Simulation summary

* Cs5GeAs3 [Pnma]: hybrid DFT (HSE06) calculated least direct gap 1.48 eV, calculated band gap with spin-orbit coupling 1.35 eV
* orthorhombic HfCu<sub>2</sub>BaS<sub>4</sub> [I222], -2.4% uniaxial strain along [100]: DFT (PBEsol) (remark: without LO-TO splitting) highest zone-center phonon frequency 377 cm⁻¹
* zinc-blende ZnS [F-43m], Ag on Zn's site next to Cl on S's site: hybrid DFT (HSE06) transition level above valence band (+1/0) 0.19 eV, transition level below conduction band (+1/0) 3.18 eV
* monoclinic V<sub>2</sub>TiO<sub>6</sub> [P2<sub>1</sub>/m]: DFT (r2SCAN) largest atomic moment 0.73 μB, magnetisation 0.26 T, lead of parallel spins over the best other order 5 meV per magnetic atom
* rhombohedral InTlF<sub>6</sub> [R-3], on the lattice of TlGaF6: DFT (r2SCAN) bulk modulus 69 GPa
* amorphous C61B39 at 3.122 g/cm³: r²SCAN+rVV10 (remark: a learned potential made the glass; the glass is under strong stress) pressure 29.4 GPa
* double perovskite MoFeCa<sub>2</sub>O<sub>6</sub>: r²SCAN+U volume 12 Å³ per atom [experiment: volume = 11.52 Å³/atom (diffraction)]
* Cs2RbOsO4 [C2]: DFT (r2SCAN) magnetisation 0.065 T
* monoclinic Ta<sub>2</sub>Sr<sub>7</sub>O<sub>12</sub> [P2/c], (100) surface: DFT (r2SCAN) (remark: on (100), C next to Sr, H to O) energy of CH4's fragments side by side in r2SCAN 0.68 eV
* tetragonal Na<sub>2</sub>KCsTe<sub>2</sub> [P4mm]: hybrid DFT (HSE06) calculated band gap 2.7 eV
* trigonal Nd<sub>2</sub>H<sub>2</sub>SeS [P-3m1]: DFT (r2SCAN) (remark: 4f levels left out) energy above hull 1 meV/atom, density 6.25 g/cm³
* monoclinic RhTeBr [P2<sub>1</sub>/m], 2D form, 1 layer: r²SCAN+D3(BJ) cleavage energy 0.3 J/m²
* A-site-ordered perovskite Fe<sub>4</sub>Cu<sub>3</sub>DyO<sub>12</sub>: r²SCAN+U mean Bader charge (Dy) 2.22 e, mean Bader charge (Cu) 1.27 e, mean Bader charge (Fe) 1.93 e, mean Bader charge (O) -1.15 e
* Y6Ir5Zn [Immm]: DFT (r2SCAN) absorption of a small sphere in water (400 to 700 nm) 24 μm²/μm³, absorption of a small sphere in water (700 to 1350 nm) 4.7 μm²/μm³
* monoclinic Cr<sub>2</sub>GaNa<sub>3</sub>Se<sub>6</sub> [C2/m]: DFT (r2SCAN) nearest neighbours (Cr–Se) 2.57 Å, nearest neighbours (Ga–Se) 2.61 Å, nearest neighbours (Na–Se) 2.95 Å
* orthorhombic Al<sub>10</sub>Ru<sub>2</sub>Yb [Cmcm]: DFT (r2SCAN) plasma frequency 2.27 eV, rms Fermi velocity 2.88 ×10⁵ m/s, resistivity times mean free path 30.0 ×10⁻¹⁶ Ω m², lowest plasma frequency 1.98 eV, highest plasma frequency 2.46 eV, resistivity times mean free path along best axis 25.7 ×10⁻¹⁶ Ω m²
* hexagonal CoBaSiO<sub>4</sub> [P6<sub>3</sub>]: r²SCAN+U volume 15 Å³ per atom
* rhombohedral TlPF<sub>6</sub> [R-3]: DFT (r2SCAN) formation energy -2.7 eV per atom
* tetragonal V<sub>2</sub>Ba<sub>3</sub>O<sub>7</sub> [I4/mmm]: r²SCAN+U shear modulus 61 GPa, Young's modulus 155 GPa
* cubic ZnCd<sub>3</sub>S<sub>4</sub> [P-43m], Zn-on-Cd antisite defect, in the growth that favours it most: r²SCAN with HSE06 band edges formation energy with Fermi level at valence band top (charge +2) 0.62 eV, formation energy with Fermi level at valence band top (charge 0) 0.06 eV
* AgCoNi2 [Imm2]: PBEsol+DMFT largest lasting moment of a d shell in the paramagnet 1.372 μB, largest instantaneous moment of a d shell 1.763 μB, mass enhancement of the quasiparticles 3.326
* orthorhombic MoWSe<sub>4</sub> [Cmm2], Re at the W position: r²SCAN+rVV10 with HSE06 band edges zero phonon line (hole capture at charge 0) 1.01 eV, relaxation energy (hole capture at charge 0) 0.21 eV, mean phonon energy (hole capture at charge 0) 19 meV, lower bound on the Huang Rhys factor (hole capture at charge 0) 11.1, classical barrier to nonradiative capture (hole capture at charge 0) 0.78 eV, emission peak if radiative (hole capture at charge 0) 0.80 eV
* tetragonal Sn<sub>2</sub>BeMgP<sub>4</sub> [I-4], Li at the Mg position: r²SCAN with HSE06 band edges transition level above valence band (0/-1) 0.05 eV, transition level below conduction band (0/-1) 1.82 eV
* monoclinic CoYB<sub>5</sub>O<sub>10</sub> [P2<sub>1</sub>/c]: hybrid DFT (HSE06) sizes of the largest moments within atomic spheres (Co) 2.63 μB
* orthorhombic Ta<sub>5</sub>B<sub>6</sub> [Cmmm]: DFT (r2SCAN) thermal pressure at 300 K (a) 4.2 MPa/K, thermal pressure at 300 K (b) 4.9 MPa/K, thermal pressure at 300 K (c) 4.7 MPa/K
* Ca2Pd6Sb [C2/m]: DFT (r2SCAN) quadrupole coupling size (Sb) 163 MHz, highest NQR line (Sb) 47.2 MHz
* As3GaN4 [P3m1]: hybrid DFT (HSE06) density of states within about 0.2 eV of the Fermi level 0.090 states/eV per atom
* cubic ULiK<sub>2</sub>Br<sub>6</sub> [Fm-3m]: r²SCAN+U effective density of valence states at 300 K 1.4e+21 per cm³, distance to the next valence band of its spin 0.00 eV, distance to the valence top of the other spin 2.40 eV
* monoclinic VAm<sub>2</sub>MgO<sub>6</sub> [C2/m]: r²SCAN+U quadrupole coupling size (V) 5.99 MHz, highest NQR line (V) 1.22 MHz
* InAl4Sb5 [I-4]: DFT (r2SCAN) volume 30 Å³ per atom
* tetragonal BiLa<sub>2</sub> [I4/mmm]: DFT (r2SCAN) density 7.845 g/cm³, mean distance to the nearest neighbour 3.372 Å, lattice constant a 4.706 Å, lattice constant c 18.61 Å, mean distance from the Bi site to its 9 nearest neighbours 3.446 Å
* hexagonal Ga<sub>2</sub>Ac [P6/mmm]: r²SCAN+rVV10 formation energy -0.8 eV per atom